{"formula": "Fe9HfSc2", "sg": "R-3m", "xc": "r²SCAN", "3d orbital population per Sc atom (occupied states)": 2.0, "DOS-weighted average of E − EF over occupied Sc 3d states [eV]": -1.56, "5d orbital population per Hf atom (occupied states)": 3.1, "DOS-weighted average of E − EF over occupied Hf 5d states [eV]": -2.34, "3d orbital population per Fe atom (occupied states)": 6.8, "DOS-weighted average of E − EF over occupied Fe 3d states [eV]": -2.27}
{"formula": "Bi2ZnRb2Cs2", "sg": "R-3m", "xc": "r2SCAN+rVV10", "E(VB) − E(VB−1) [eV]": 0.19}
{"formula": "Ga4Sn", "sg": "C2/m", "xc": "PET-OMat-S (machine-learned potential)", "remark": "doubtful: it relaxed to a cell whose proportions differ from the given one's by over 8%", "bulk elastic modulus [GPa]": 42}
{"formula": "Sn2Pt9Sc", "sg": "P4/mmm", "xc": "r²SCAN", "3d orbital population per Sc atom (occupied states)": 1.8, "DOS-weighted average of E − EF over occupied Sc 3d states [eV]": -3.18, "5d orbital population per Pt atom (occupied states)": 9.0, "DOS-weighted average of E − EF over occupied Pt 5d states [eV]": -3.40, "5s orbital population per Sn atom (occupied states)": 1.4, "DOS-weighted average of E − EF over occupied Sn 5s states [eV]": -8.09}
{"formula": "Ba2SF2", "sg": "P-3m1", "case": "(0001) surface", "xc": "band alignment in G0W0 (on r2SCAN's bands)", "ionisation energy of the most stable surface (G₀W₀) [eV]": 5.91, "electron affinity χ of the lowest-energy surface from G_0W_0 [eV]": 0.35}
{"formula": "Sn2BaGe2", "sg": "I4/mmm", "case": "(100) slab, 9.8 Å film", "xc": "LDA", "remark": "doubtful", "density of states within about 0.2 eV of the Fermi energy [states/eV per atom]": 0.455}
{"formula": "amorphous Ga70Si30 oxide", "xc": "r2SCAN+rVV10", "remark": "a learned potential made the glass", "minimum thermal conductivity at 300 K (Cahill-Pohl model) [W/(m K)]": 0.97, "high-temperature amorphous limit of thermal conductivity (Cahill–Pohl) [W/(m K)]": 1.1, "longitudinal elastic wave speed [km s⁻¹]": 5.10, "shear-wave velocity VS [km s⁻¹]": 2.81}
{"formula": "GaZn2Y", "sg": "P6_3/mmc", "xc": "r²SCAN", "electric field gradient Vzz at Ga [×10²¹ V/m²]": -1.99, "electric field gradient asymmetry η at the gallium nucleus": 0.00, "modulus of the gallium nuclear quadrupole coupling e²Qq/h [MHz]": 8.24, "highest Ga NQR frequency [MHz]": 4.12}
{"formula": "Al3Au4AgLa2", "sg": "P-4m2", "xc": "r²SCAN", "bandwidth of hyperbolic dispersion [eV]": 0.00, "average interband dielectric loss factor ε″ over the 800–2500 nm band": 38}
{"formula": "NpRb2O2Cl4", "sg": "C2/m", "xc": "r2SCAN+rVV10", "me* (DOS) [mₑ]": 9.6, "conduction band effective density of states Nc at 300 K [cm^-3]": 7.4e+20, "CB1–CB2 separation within the CBM spin channel [eV]": 0.02, "opposite-spin CB edge relative to the overall CB minimum [eV]": 0.47, "mh* (DOS) [mₑ]": 26, "NV (300 K) [cm^-3]": 3.3e+21}
{"formula": "PtNiSi", "sg": "P4/nmm", "xc": "LDA", "volume per atom [Å^3/atom]": 12.3}
{"formula": "In3Mo/Al2O3", "xc": "r2SCAN with HSE06 band edges", "remark": "a learned potential made the glass; doubtful", "Schottky barrier Φp [eV]": 4.426}
{"formula": "rhombohedral boron nitride", "case": "-1% uniaxial strain along [11-20]", "xc": "r2SCAN+rVV10", "wavenumber of the lowest-lying optical phonon at the Brillouin zone centre (negative if imaginary) [cm^-1]": 759.9, "average lattice thermal conductivity at 300 K [W/(m K)]": 208.9, "κph(300 K) perpendicular to the c axis [W/(m K)]": 308.9, "orientation-averaged phonon thermal conductivity at 300 K for isotopically pure material [W/(m K)]": 270.6, "lab value": "unstrained BN (F-43m): thermal conductivity = 760 W/(m K) (300 K); unstrained BN (hexagonal, P63/mmc): thermal conductivity = 400 W/(m K) (in the basal plane)"}
{"formula": "Ba2Sr8Zn", "sg": "C2/m", "xc": "r²SCAN", "⟨V_Bader⟩(Ba) [Å³]": 50.5, "⟨V_Bader⟩(Sr) [Å³]": 52.6, "⟨V_Bader⟩(Zn) [Å³]": 67.5}
{"formula": "Na2VSO4F3", "sg": "P-1", "xc": "r2SCAN+U", "ΔE_hull [meV/atom]": 0.0, "calculated density [g/cc]": 3.03}
{"formula": "double perovskite RuTbSr2O6", "case": "at 600 K", "xc": "r²SCAN", "50% quantile of the κL-weighted phonon frequency distribution [cm^-1]": 60, "90% quantile of the κL-weighted phonon frequency distribution [cm^-1]": 184}